First-principles data

According to HSE06, RuIrGeSi (Cmmm, no. 65) has a volume of 13.3 Å³/atom. At the r2SCAN level, o-MgB12C2 shows a volume of 7.2 Å³/atom. According to r²SCAN+rVV10, C15H12ClF2N3O3 (P-1) has a volume of 9.3 Å³/atom. According to PBEsol, Pb2CGe (R3m, no. 160) has a volume of 24.8 Å³/atom. At the r²SCAN+SOC level, W (Im-3m) shows a volume of 15.9 Å³/atom. When it is measured, the volume is 15.85 Å³/atom (diffraction). At the HSE06+D3 level, C6H10Cl4N4Pt (P-1, no. 2) (under an applied pressure of 1.5 GPa) shows a volume of 11.6 Å³/atom. Measurements on C6H10Cl4N4Pt (P-1) at ambient pressure find a volume of 12.77 Å³/atom (293 K, diffraction). According to PBEsol, Co2SbAsS2 (P2_1, no. 4) has a volume of 14.9 Å³/atom. At the HSE06 level, Rh2Al2Ge (P-3m1, no. 164) shows a volume of 15.2 Å³/atom. At the r²SCAN+rVV10 level, W3S7 (C2, no. 5) shows a volume of 19.9 Å³/atom. At the r2SCAN level, MgNiRh2N (P4/mmm, no. 123) shows a volume of 12.3 Å³/atom. At the r2SCAN level, Mg2Ru2Si (C2/c) shows a volume of 16.7 Å³/atom. At the r2SCAN level, Li2Ba3Fe4As6 (C2/m, no. 12) shows a volume of 23.8 Å³/atom.